Simulation summary

[SevenNet-l3i5+D3(BJ) (machine-learned potential)] Cd1 S5 Sr4 (No. 139): min. optical phonon freq. at Γ (imag. as negative) = -78.89 1/cm
[r2SCAN+rVV10] film of Sr3Sn2O7(100) on PrOBr(001): W_sep = 0.39 J/m^2, minimum distance across the interface d_min = 3.16 Å, interface dipole potential = -0.12 eV
[DFT (r2SCAN)] Ge1 O5 Sc5 (No. 12): ε′(633 nm) = 5.7, imaginary part of the dielectric function at 633 nm = 2.7
[r2SCAN+rVV10] Rb2LaYS4 (P2/m): electron density-of-states effective mass = 1.0 m0, 300 K effective density of conduction-band states N_C = 2.7e+19 cm^-3, gap to the next-higher conduction band = 0.04 eV, hole effective mass = 1.2 m0, m_dh* = 1.6 m0, effective valence band density of states (300 K) = 5.3e+19 cm^-3
[r2SCAN+rVV10] Cl6 Cs2 Eu1 Sn1 (No. 225): site-projected magnetic moment of Eu = 6.82 μ_B
[DFT (r2SCAN)] Al1 Pt12 Sc3 (No. 123): ε_2^inter(3 eV) = 24, ε_2^inter(5 eV) = 8.7
[DFT (PBEsol)] Br4 Ca1 In1 Tl1 (No. 8): bulk modulus B_0 = 11 GPa
[PBEsol+D3] C1 O2 (No. 33): volume per atom = 7.4 Å³ per atom; vs experiment: C1 O2 (Pa-3): volume 14.82 Å³/atom (150 K, diffraction)
[DFT (r2SCAN)] HoPdIn (P-62m): optical absorption per unit volume of a small spherical particle in water between 400 and 700 nm = 17 μm²/μm³, optical absorption per unit volume of a small spherical particle in water between 700 and 1350 nm = 6.5 μm²/μm³
[DFT (r2SCAN)] Cr3 Si4 (No. 139): ε_2^inter(3 eV) = 15, ε_2^inter(5 eV) = 21
[DFT (r2SCAN)] VIr3 (Pm-3m), (110) surface, ending in half a plane of Ir over VIr: perpendicular relaxation of the outermost iridium atoms away from the slab's central plane = -0.16 Å
[r2SCAN+U] ZnFeRhO4 (Imma): mean vibrational wavenumber of the Zn sublattice = 183 1/cm, mean vibrational wavenumber of the Fe sublattice = 236 1/cm, mean vibrational wavenumber of the Rh sublattice = 254 1/cm, mean vibrational wavenumber of the O sublattice = 472 1/cm
[r2SCAN with HSE06 band edges] La2 O8 S2 Ta3 (No. 58), Cl atom occupying an O lattice site, site 8h at 0.06 0.4 0.26 (remark: further charges may be stable): E_ZPL (hole capture, initial charge 0) = 1.05 eV, Franck-Condon shift d_FC for capture of a hole by a center of charge 0 = 0.54 eV, mean phonon energy of the q → q + 1 hole-capture transition with q = 0 = 81 meV, lower bound on the Huang–Rhys factor S for hole capture in charge state 0 = 6.6, classical activation barrier to radiationless hole capture at a centre of charge 0 = 0.13 eV, free-to-bound emission peak (radiative hole capture, initial q = 0) = 0.52 eV
[DFT (LDA)] Lu1 Ni2 Si2 (No. 139), +1% uniaxial strain along [100]: DOS within ~0.2 eV of E_F = 0.588 states/eV per atom
[DFT (r2SCAN)] Ba3 O4 Pt1 (No. 139): in-plane (ab) hole effective mass = 3.5 m0, hole effective mass along [001] = 12 m0
[r2SCAN+U] GdVxAl1−xO3 (x = 0.625) (No. 62), randomly mixed alloy: average first-neighbour V–O interatomic distance = 2.01 Å, average first-neighbour Al–O interatomic distance = 1.93 Å